Simulation summary

1. chalcopyrite MgGeAs2: HSE06 with spin-orbit coupling where it matters, averaged at 300 K, over all directions average hole effective mass (HSE06) 0.33 m₀
2. ordered KSnTe0.5Se2.5 (P1, triclinic): AK13 theoretical Eg (direct) 1.773 eV
3. ordered Cs2Zn0.5Cd0.5SbH (Pm, monoclinic), +1% uniaxial strain along [001]: PBEsol average volume per atom 36.0 Å³/atom
4. SrBi2Ta2O9 (Cmc2_1, orthorhombic): r2SCAN and r2SCAN+rVV10 electronic dielectric constant 4.52, ionic permittivity 29.8, optical index n 2.13, double refraction 0.064, R (below Eg) 0.130, high-frequency polarizability α∞ 29.5 Å³ per formula unit [experiment: electronic permittivity 5.3; SrBi2Ta2O9 (Cmc21): refractive index 2.25 (film, at 1064 nm)]
5. Li2ZrF6 (P-31m, trigonal): PBE (remark: the highest of several in any direction) ωLO(Γ) 599 cm-1
6. BaTeS3 (Pnma, orthorhombic), conduction-band electrons: HSE06+SOC peak relaxation-time-normalized power factor at 300 K 9.2 ×10¹⁰ W/(m K² s), peak relaxation-time-normalized power factor at 600 K 17 ×10¹⁰ W/(m K² s), peak relaxation-time-normalized power factor at 900 K 23 ×10¹⁰ W/(m K² s)
7. Ni(001) on In2O3(11−20) (corundum structure): r2SCAN+rVV10 with HSE06 band edges Schottky barrier to the conduction band -0.55 eV
8. La3GdO (Pm-3m): r2SCAN+rVV10 highest spin moment in any atom-centred sphere 7.82 μ_B
9. SrCu2Sn2 (C2/m, monoclinic), +2% uniaxial strain along [001]: r²SCAN N(E) within ~0.2 eV of EF 0.363 states/eV per atom, strain energy 2.700 meV/atom, uniaxial tensile stress (negative in compression) 2.164 GPa
10. CsLi2As (R-3m): HSE06 theoretical Eg (direct) 1.111 eV
11. Zr3NbFe4 (P4/mmm, tetragonal): r²SCAN Fermi-level DOS projected onto Zr 4d orbitals (per eV per Zr atom) 0.40, Fermi-level DOS projected onto Nb 4d orbitals (per eV per Nb atom) 0.74, Fermi-level DOS projected onto Fe 3d orbitals (per eV per Fe atom) 0.43
12. PtAuAl4 (P4/mmm): r²SCAN absorption cross section per unit volume of a small sphere in water from 400 to 700 nm 39 μm²/μm³, absorption cross section per unit volume of a small sphere in water from 700 to 1350 nm 1.4 μm²/μm³
13. YRhP (I4_1md, tetragonal): r²SCAN B0 142 GPa
14. Ba2AgO2Br (R-3m, rhombohedral): r2SCAN+rVV10 VB1–VB2 splitting 0.02 eV
15. beta-Nb2N (P-31m, trigonal): rSCAN (remark: doubtful: it includes the strain energy of another functional's geometry) ΔEf -1.10 eV/atom [experiment: formation enthalpy -255.6 kJ/mol (298.15 K, combustion bomb calorimetry)]
16. Ag8In3Sn (Imm2, orthorhombic): r2SCAN+SOC (remark: doubtful: it includes the strain energy of another functional's geometry) ΔEf -0.02 eV/atom
17. PrYbSe3 (Cmcm, orthorhombic), at 300 K: r2SCAN+rVV10 median MFP of heat-carrying phonons 13 nm, κ-weighted median phonon speed 1.6 km/s, median lifetime of heat-carrying phonons 8.3 ps
18. C17H13NO (P-1, triclinic): r2SCAN+rVV10 average volume per atom 9.2 Å³/atom
19. SmCuO3 (Pm-3m, cubic): TM ΔEf -1.91 eV/atom
20. Ca4Ir6O19 (I23): r²SCAN average atomic basin volume of calcium from Bader analysis 13.2 Å³, average atomic basin volume of iridium from Bader analysis 11.0 Å³, average atomic basin volume of oxygen from Bader analysis 13.3 Å³
21. BaAl4O7 (C2/c, monoclinic), (10-1) slab: r²SCAN specific surface energy 1.36 J/m²
22. wolframite-type MgWO4 (P2/c), -0.5% uniaxial strain along [010]: r²SCAN average volume per atom 10.9 Å³/atom [experiment: unstrained MgWO4 (P2/c): volume 10.98 Å³/atom (diffraction)]
23. Fe2Ni3Pt2 (C2/m): r²SCAN Fe atomic magnetic moment μ(Fe) 3.19 μ_B, Pt atomic magnetic moment μ(Pt) 0.39 μ_B
24. FeNiPd (C2/m, monoclinic): r²SCAN magnetization M 1.36 Bohr magnetons per atom
25. MoNb5N6 (P-62m, hexagonal): HSE06 average volume per atom 10.3 Å³/atom
26. BaGa2SiS6 (P1, triclinic), at 300 K: r²SCAN cubic force at classical thermal amplitudes (% of harmonic) 17, percentage share of four-phonon interactions in the scattering of heat-conducting phonons 11, Wigner coherence term as a percentage of total κL 10
27. Ag2H6As2IBr (Pm): r2SCAN+D4 lowest optical-branch frequency at the BZ center (negative for an imaginary mode) 18.66 cm-1, one-third of the trace of the high-frequency dielectric tensor 4.086, direction-averaged n(0) 2.021
28. BaIn3Bi (I4mm, tetragonal), (100) slab, 4.9 Å film: HSE06 (remark: doubtful: it includes the strain energy of another functional's geometry) specific surface energy 0.39 J/m²
29. Ba3LaBiS6 (R-3c, rhombohedral): r2SCAN+rVV10 B0 49 GPa
30. GdErH2I4 (P-6m2): r2SCAN+rVV10 shifted to the HSE06 gap refractive index at 589 nm (E ⊥ c) 2.32, real part of the refractive index for E ∥ c at 589 nm 2.30
31. CF4 (C2/c, monoclinic), (110) slab: r2SCAN+rVV10 specific surface energy 0.09 J/m²
32. IrMo4Al5 (P4/mmm, tetragonal): r²SCAN theoretical band gap 0.00 eV